Computed values

| Formula | Symmetry | Case | Method | Remark | Result | lab value |
|---|---|---|---|---|---|---|
| Ag2MgSiTe4 | I-42m, No. 121 | europium replacing silver (EuAg), at the allowed chemical potentials that minimize its formation energy | r2SCAN+rVV10 with HSE06 band edges | further charges may be stable | formation energy with Fermi level in mid gap 1.87 eV | - |
| MgNi2Si2 | - | (100) film, roughly 11 angstroms thick, using the ordered phase's crystallographic axes, outermost magnesium atoms replaced by scandium | HSE | - | computed band gap 0.00 eV | - |
| (211)-oriented fcc Hg surface | - | - | r²SCAN | - | surface ionization energy 4.53 eV | - |
| huntite-type ErAl3(BO3)4 | - | - | r²SCAN | - | bulk modulus 208 GPa | - |
| Sr2Li2AsPO8 | Amm2, No. 38 | - | r²SCAN | - | volume 13.6 Å³/atom | - |
| CuPt-ordered Ga2AsP | - | arsenic on the phosphorus site (AsP), at the allowed chemical potentials that minimize its formation energy | r2SCAN with HSE06 band edges | Its formation energy is below zero at every Fermi level, so either the crystal takes up this defect in bulk, or a competing phase that would limit it isn't listed | formation energy with Fermi level at valence band top (charge 0) -0.17 eV | - |
| C10H16CaCuO10 | P-1, No. 2 | - | r2SCAN+rVV10 | - | distance to the next valence band of its spin 0.00 eV; distance to the valence top of the other spin 0.65 eV | - |
| CuInZrSe3 | Cmcm, No. 63 | hydrogen in an interstitial position (H_i), at the allowed chemical potentials that minimize its formation energy | r2SCAN with HSE06 band edges | - | formation energy with Fermi level at valence band top (charge +1) 1.40 eV; formation energy with Fermi level at valence band top (charge -1) 2.04 eV | - |
| GaAl3O6 | P-1, No. 2 | - | r²SCAN | - | bulk over shear modulus 1.91; longitudinal sound speed 8.90 km/s; transverse sound speed 4.94 km/s; mean sound speed 5.50 km/s; Debye temperature 771 K; minimum lattice thermal conductivity 2.3 W/(m K) | - |
| YSc2Ru | Immm, No. 71 | - | r²SCAN | - | resistivity times mean free path along worst axis 23.8 ×10⁻¹⁶ Ω m² | - |
| EuAl3(BO3)4 | C2, No. 5 | 600 K | r²SCAN | - | cubic forces at classical thermal displacements percent of harmonic 17; four phonon percent of heat carrying phonons scattering 9; tunnelling percent of conductivity 33 | - |
| KNaSnS2 | C2/m, No. 12 | - | r2SCAN+rVV10 | - | formation energy -1.03 eV/atom | - |
| C9H10N2O5 | P-1, No. 2 | - | r2SCAN+rVV10 | - | elastic constant (C44) 13.4 GPa; elastic constant (C55) 6.9 GPa; elastic constant (C66) 10.4 GPa; elastic constant (C14) 2.7 GPa; elastic constant (C15) -4.7 GPa; elastic constant (C16) -4.7 GPa | - |
| (100)-oriented rutile MgF2 surface | P42/mnm, No. 136 | slab thickness = 13.9 Å | r2SCAN+D4 | - | surface ionization energy 9.97 eV | - |
| Ga2Ti2O7 | P21/c, No. 14 | holes | r2SCAN + spin-orbit coupling | - | highest power factor over relaxation time (300 K) 8.8 ×10¹⁰ W/(m K² s); highest power factor over relaxation time (600 K) 22 ×10¹⁰ W/(m K² s); highest power factor over relaxation time (900 K) 30 ×10¹⁰ W/(m K² s) | - |
| SrSc2S4 | Pnma, No. 62 | - | r²SCAN | - | electron Frohlich coupling 1.45; electron polaron binding 64 meV; electron polaron mass 0.88 m_e; hole Frohlich coupling 1.68; hole polaron binding 76 meV; hole polaron mass 1.3 m_e | - |
| Mg2Zn2In3 | Cmmm, No. 65 | - | r²SCAN | - | interband ε2 (3 eV) 8.0; interband ε2 (5 eV) 1.4 | - |
| GdTaC2 | R-3m, No. 166 | - | r²SCAN | - | computed band gap with spin-orbit coupling 0.00 eV | - |
| Y2PdGa | P21/m, No. 11 | neutral vacancy on the palladium sublattice (VPd), 32-atom cell, μi = μi(pure element) | HSE | doubtful: it includes the strain energy of another functional's geometry | formation energy 2.69 eV | - |
| KPuO2(CO3) | P63/mmc, No. 194 | 300 K | r²SCAN | - | isochoric heat capacity 2.09 MJ/(m³ K) | - |
| Pd2PtAg6 | C2/m, No. 12 | - | r²SCAN | - | plasma frequency 5.32 eV; rms Fermi velocity 8.54 ×10⁵ m/s; resistivity times mean free path 15.5 ×10⁻¹⁶ Ω m²; lowest plasma frequency 4.71 eV; highest plasma frequency 5.77 eV; resistivity times mean free path along best axis 13.6 ×10⁻¹⁶ Ω m² | - |
| Ti4VMn5 | P4/mmm | - | r²SCAN | - | shear modulus 55.8 GPa; Young's modulus 138 GPa; Poisson ratio 0.24; density 6.27 g/cm³; hydrostatic bulk modulus 87.6 GPa; universal anisotropy index 0.51 | - |
| (101)-oriented MgHf2Ir3 surface | P4/mmm, No. 123 | slab thickness = 6.0 Å | GGA-PBEsol | - | work function 3.98 eV | - |
| Cs2NpPuSe4 | P2/m, No. 10 | - | HSE | - | computed least direct gap 1.49 eV | - |
| 3R-NbS2 | - | - | r2SCAN+rVV10 | - | mean linear thermal expansion at 300 K 8.5 ppm/K; mean linear thermal expansion from 300 to 1000 K 8.7 ppm/K; fully quasi harmonic thermal expansion at 300 K 9.0 ppm/K; electrons part of thermal expansion -0.3 ppm/K; mean Gruneisen parameter at 300 K 0.49; thermal pressure at 300 K 0.91 MPa/K | - |
| Zr2PdAl3 | R-3m | +3% uniaxial strain along [1-100] | EAM (force field) | doubtful: it relaxed to a cell whose proportions differ from the given one's by over 8% | energy relative to the unstrained cell 4.380 meV/atom; uniaxial stress, positive in tension 2.485 GPa | - |
| Cs3TcF7 | P4/mbm, No. 127 | - | r²SCAN | - | field gradient Vzz (Tc) 0.93 ×10²¹ V/m²; field gradient's asymmetry (Tc) 0.25; quadrupole coupling size (Tc) 2.89 MHz; highest NQR line (Tc) 0.479 MHz | - |
| Au8Bi2Sb | C2/m, No. 12 | - | PET-MAD-S 1.6 (machine-learned potential) | - | lowest optical phonon at the zone centre (negative if imaginary) 24.88 cm⁻¹ | - |
| CrF2 | P21/c, No. 14 | - | optB88-vdW | - | spin moment of Cr 3.01 μB | ordered moment 3.96 μB (distorted rutile, for Cr) |
| CuS2 | Pnma, No. 62 | - | r2SCAN+rVV10 | - | bulk modulus 84 GPa | CuS2 (Pa-3): bulk modulus 99 GPa (powder, synchrotron X-ray diffraction in a diamond anvil cell to 29.6 GPa) |
| Ba2P2TeO9 | P-1, No. 2 | antimony replacing tellurium (SbTe), at the allowed chemical potentials that minimize its formation energy | r2SCAN with HSE06 band edges | - | formation energy with Fermi level in mid gap 0.17 eV | - |
| (114)-oriented TiAl7 surface | P4/nmm, No. 129 | - | r²SCAN | - | work function 4.19 eV | - |